With PBEsol, we obtain for Ni<sub>3</sub>In<sub>2</sub>Ge (space group #191) (-2.4% equibiaxial strain in (11-20)) a strain normal to the (11-20) plane of 2.579 %. Calculations on ZrS<sub>2</sub> (space group #164) with AMSET without the carriers' screening of phonons (r²SCAN's bands fitted to HSE06's, with spin-orbit coupling) yield a share of polar phonons in the pure crystal's scattering of electrons at 900 K of 93 %, a ratio of the best axis's peak power factor with electrons at 900 K by AMSET to the worst axis's at that doping of 29.2, a peak power factor with electrons at 900 K by AMSET along the best axis of 34.4 μW/(cm K²) and a conductivity with 10¹⁹ electrons per cm³ at 900 K by AMSET of 9 S/cm. Calculations on C<sub>4</sub>H<sub>8</sub>Cl<sub>2</sub>CoO<sub>2</sub> (space group #15) (absolute temperature 300 K) with r²SCAN+rVV10 yield a frequency below which heat is carried in 100 nm grains (50%) of 49 cm-1. Calculations on PuRu<sub>2</sub>Si<sub>2</sub> (space group #139) with r2SCAN yield a volume of 16.9 Å³ per atom. With rSCAN, we obtain for Rb<sub>4</sub>HI<sub>2</sub>Cl (space group #65) (remark: doubtful: it includes the strain energy of another functional's geometry) an energy of mixing from Rb4HCl3 and Rb4HI3 in the Cmmm structure of 39.59 meV/atom. Calculations on Nb3PtC (space group Cmcm) with r2SCAN yield a theoretical band gap of 0.00 eV. Calculations on Pt<sub>12</sub>(BF<sub>4</sub>)(PO<sub>4</sub>)(SO<sub>4</sub>)<sub>10</sub> (space group #3) (start: HSE06) with derived from G0W0@HSE06 yield a widening of HSE06's gap by G0W0 of 1.68 eV. Calculations on LiSnBr<sub>3</sub> (space group #36) with r²SCAN+rVV10 shifted to the HSE06 gap yield a refractive index at 589 nm (along a) of 2.19, a refractive index at 589 nm (along b) of 2.15 and a refractive index at 589 nm (along c) of 2.11. With r²SCAN + SOC, we obtain for MnTaWO<sub>6</sub> (space group #102) an orbital moments (spins along c, Mn) of -0.008 μB, an orbital moments (spins along c, Ta) of 0.000 μB, an orbital moments (spins along c, W) of -0.152 μB, an orbital moments (spins along a, Mn) of 0.000 μB, an orbital moments (spins along a, Ta) of -0.013 μB and an orbital moments (spins along a, W) of -0.132 μB. Calculations on CB electrons in BaCu<sub>2</sub>GeS<sub>4</sub> (space group #152) with HSE06 + SOC yield a Seebeck coefficient at 300 K (doping 1e+18 per cm³) of -487 μV/K, a Seebeck coefficient at 300 K (doping 1e+19 per cm³) of -296 μV/K, a Seebeck coefficient at 300 K (doping 1e+20 per cm³) of -131 μV/K and a Seebeck coefficient at 300 K (doping 1e+21 per cm³) of -35 μV/K. With r²SCAN+rVV10, we obtain for the (210) face of InTe (space group #221) (terminated by half a layer of Te over In) an outer atoms move out from slab middle (Te) of 0.07 Å. When BiNbO4 (P-1) is measured, the volume is 13.55 Å³/atom (diffraction). With r²SCAN+SOC, we obtain for BiNbO4 (space group C2) a volume of 15.5 Å³ per atom. In experiments on La2O3 (P-3m1), the refractive index is 1.89 (at 2000 nm) and the electronic permittivity is 4 (refractive index squared). Calculations on cubic La2O3 (space group Ia-3) with r²SCAN shifted to the HSE06 gap yield a refractive index at long wavelengths of 1.94, an electronic permittivity of 3.78, a refractive index at 589 nm of 1.98, a Abbe number of 36, an onset of direct absorption at 1 per μm of 5.24 eV and a theoretical onset above band gap of 0.32 eV. With r2SCAN, we obtain for GdPd<sub>2</sub>Al<sub>3</sub> (space group #191) a wavelength (dip in reflectance) of 490 nm and a reflectance (dip in reflectance) of 36 %. With r²SCAN+rVV10, we obtain for the CaMg<sub>2</sub>Bi<sub>2</sub>(0001)/InGaAs<sub>2</sub>(001) [zincblende (100)] interface, coincidence cell 2 a work of separation of 1.08 J/m², a shortest distance across of 2.55 Å and an interface dipole of -0.534 eV. Calculations on K<sub>3</sub>Cm(AsO<sub>4</sub>)<sub>2</sub> (space group #11) with r2SCAN yield an electron mass (at 12° from the normal to the bc plane) of 0.54 m_e and an electron mass (across that direction) of 0.47 m_e. Calculations on CaBi2S4 (space group R-3m) with rev-vdW-DF2 yield an elastic constant C33 of 43.58 GPa, an elastic constant C44 of 22.69 GPa, a Poisson's ratio (Hill average) of 0.240 and a hole mass (harmonic mean over directions) of 0.593 m_e. With HSE06, we obtain for In on Ge's site in amorphous GeO2 (mean over sites) (remark: this method missed its lab check; a learned potential made the glass) a vertical level above valence band (charge 0 to -1) of 3.79 eV, a vertical level below conduction band (charge 0 to -1) of 1.43 eV, a vertical level above valence band (charge -1 to 0) of 0.56 eV and a vertical level below conduction band (charge -1 to 0) of 4.66 eV. With G0W0@r²SCAN, we obtain for Si3H4 (space group P3) a least direct gap by G0W0 from r2SCAN of 3.35 eV and an excess of the least direct gap over the band gap by G0W0 from r2SCAN of 0.11 eV. Calculations on Cs<sub>3</sub>Tl<sub>2</sub>Br<sub>5</sub>Cl<sub>2</sub> (space group #139) with r²SCAN+rVV10 yield a states at Fermi level with spin-orbit coupling of 0.17 per eV per atom. With r²SCAN+rVV10, we obtain for CsNb<sub>6</sub>I<sub>11</sub> (space group #182) an electrons per atom (filled shells, Cs 5p) of 6.0, a band centre from the valence band top (filled shells, Cs 5p) of -9.17 eV, an electrons per atom (filled shells, Nb 4d) of 4.2, a band centre from the valence band top (filled shells, Nb 4d) of -1.66 eV, an electrons per atom (filled shells, I 5p) of 5.2 and a band centre from the valence band top (filled shells, I 5p) of -3.24 eV. Calculations on Cd<sub>3</sub>SSe<sub>2</sub> (space group #44) with r2SCAN yield a lowest optical phonon at the zone centre (negative if imaginary) of 42.22 cm⁻¹, a mean lattice thermal conductivity at 300 K of 8.502 W/(m K) and a mean lattice thermal conductivity at 300 K with a single isotope of each element of 8.778 W/(m K). With r2SCAN, we obtain for ScTaPd<sub>6</sub> (space group #123) a bulk modulus of 191 GPa. With r²SCAN with HSE06 band edges, we obtain for MoSi2 on Ga2AsP(110) (remark: this method failed a lab check: a barrier's change between two contacts on one III–V crystal; this method failed a lab check: a barrier's change between two nitrides or other such compounds on Si or Ge) an electron barrier of 1.13 eV and a hole barrier of 0.68 eV. With r2SCAN, we obtain for the (100) face of Hf<sub>2</sub>PdSi<sub>2</sub> (space group #71) (3.8-Å-thick slab) a theoretical band gap of 0.00 eV. With r2SCAN, we obtain for Cu<sub>2</sub>SbF<sub>8</sub> (space group #12) a site moments (Cu) of 0.43 μB. Calculations on CsCuO<sub>2</sub> (space group #63) with r²SCAN+U yield a bulk modulus of 35 GPa. Calculations on BaIn<sub>2</sub>P<sub>2</sub> (space group #194) with r²SCAN+rVV10 yield a shear modulus of 35.0 GPa, a Young's modulus of 86.7 GPa, a Poisson ratio of 0.24, a density of 5.14 g/cm³, a hydrostatic bulk modulus of 55.5 GPa and a universal anisotropy index of 0.00. Calculations on Li on Ga's site in amorphous Ga2O3 (mean over sites) with r2SCAN (remark: the same calculation in HSE06 failed its lab check; a learned potential made the glass) yield a transition level above valence band (0/-1) of 0.77 eV, a transition level above valence band (-1/-2) of 0.61 eV and a transition level above valence band (0/-2) of 0.69 eV. With r2SCAN, we obtain for Tl<sub>2</sub>ZnSnO<sub>6</sub> (space group #73) a formation energy of -1.23 eV per atom. With r2SCAN, we obtain for Fr<sub>2</sub>NaAmF<sub>6</sub> (space group #225) a magnetisation of 0.35 T. With r2SCAN, we obtain for SrMg<sub>2</sub>Pt (space group #63) a resistivity at 300 K (a) of 22 μΩ cm, a resistivity at 300 K (b) of 28 μΩ cm and a resistivity at 300 K (c) of 14 μΩ cm.